{"compound": "CaCr2O4", "space_group": "Cmcm, orthorhombic", "method": "hybrid DFT (HSE06)", "highest Cr on-site moment magnitude within atom-centered spheres [Bohr magnetons]": 2.42, "observed": "CaCr2O4 (Pnma): ordered moment 2.88 μB (for Cr, 1.5 K, neutron powder diffraction)"}
{"compound": "Ba3PaTi2O9", "space_group": "P-3m1, trigonal", "method": "hybrid DFT (HSE06)", "highest Ti on-site moment magnitude within atom-centered spheres [Bohr magnetons]": 0.52}
{"compound": "InCrCl4", "space_group": "C2/c", "method": "hybrid DFT (HSE06)", "highest Cr on-site moment magnitude within atom-centered spheres [Bohr magnetons]": 2.73}
{"compound": "LaCu2O4", "space_group": "C2/c, monoclinic", "method": "hybrid DFT (HSE06)", "highest Cu on-site moment magnitude within atom-centered spheres [Bohr magnetons]": 0.70}